| formula | symmetry | case | measured | method | remark | cell volume per atom [Å3/atom] |
|---|---|---|---|---|---|---|
| InMnVBr6 | P312, #149 | - | - | DFT (PBEsol) | - | 29.1 |
| 2H-NbSe2 | - | - | volume = 21.44 Å³/atom (diffraction) | r²SCAN+rVV10 | - | 22.7 |
| VCo5Ga4 | P4/mmm | - | - | r2SCAN meta-GGA | - | 11.8 |
| Cs2NaScSb2 | Ibam | - | - | r²SCAN+rVV10 | - | 38.7 |
| Zr2(PO4)3 | Pbcn, #60 | - | - | r2SCAN meta-GGA | - | 15.1 |
| BaCdGa3 | I-4m2, #119 | - | - | r²SCAN+rVV10 | - | 23.3 |
| AlHfIr2 | Fm-3m | - | - | r2SCAN meta-GGA | - | 15.6 |
| K3Na(SeO4)2 | C2/c | - | volume = 15.99 Å³/atom (diffraction) | r2SCAN meta-GGA | - | 15.8 |
| PbHfO4 | Pnc2, #30 | - | - | r2SCAN meta-GGA | - | 12.9 |
| Ti3Nb2Sb | P3c1, #158 | - | - | r2SCAN meta-GGA | - | 17.9 |
| pyrite-type RuS2 | Pa-3 | at 6 GPa | RuS2 (Pa-3) at ambient pressure: volume = 14.72 Å³/atom (diffraction) | DFT (PBEsol) | - | 14.1 |
| CuHg2BSe2S2 | C2, #5 | superlattice with 1/1 periodicity | - | r2SCAN meta-GGA | - | 20.9 |
| V4ZnC3 | P63/mmc, #194 | - | - | r2SCAN meta-GGA | - | 10.3 |
| fcc Ag | - | - | volume = 17.06 Å³/atom (diffraction) | MS2 | - | 16.7 |
| TiMo3CN3 | Pm-3m, #221 | - | - | DFT (PBEsol) | - | 9.8 |
| Y3Cu2Au | P-3m1, #164 | - | - | r2SCAN meta-GGA | - | 21.6 |
| Pd6FeCoAg4 | I4/mmm, #139 | - | - | DFT (PBEsol) | not the ground state | 14.7 |
| RbLaHgBr6 | P312, #149 | under 1 GPa pressure | - | SevenNet-0 (machine-learned potential) | - | 38.2 |
| RhIr | I41/amd, #141 | - | - | r2SCAN meta-GGA | - | 13.9 |
| Sc3InGa2 | P4/mmm | - | - | r2SCAN meta-GGA | - | 19.8 |
| Nb3In | Pm-3n, #223 | under 3 GPa pressure | Nb3In (Pm-3n) at ambient pressure: volume = 18.64 Å³/atom (diffraction) | HSE06 hybrid DFT | - | 18.2 |
| AuGe2S2 | C2/m | - | - | r²SCAN+rVV10 | - | 21.0 |
| Y2N | I41/amd, #141 | - | - | HSE06 hybrid DFT | - | 20.7 |
| Y2Co2Sn | C2/c, #15 | - | - | r2SCAN meta-GGA | - | 20.3 |
| Sc4CuAuZnAl | R3m | 1 + 1 superlattice | - | HSE06 hybrid DFT | - | 18.9 |
| Zr4C2SbTe | P-6m2, #187 | - | - | r2SCAN meta-GGA | - | 18.1 |
| CoB | I41/amd, #141 | - | CoB (Pnma): volume = 7.86 Å³/atom (diffraction) | DFT (PBEsol) | - | 7.6 |
| TiMnRhSn | F-43m, #216 | - | - | HSE12 | - | 14.6 |
| HfSnSSe3 | P3m1, #156 | under 1.5 GPa pressure | - | rVV10 | - | 24.8 |
| γ-Ti3O5 | C2/c | - | volume = 10.68 Å³/atom (300 K, diffraction) | r²SCAN+U | - | 10.9 |
| In5Se | C2/m, #12 | - | - | r2SCAN meta-GGA | - | 27.6 |
| RbLaCu2As2 | P-3m1 | - | - | r2SCAN meta-GGA | - | 24.2 |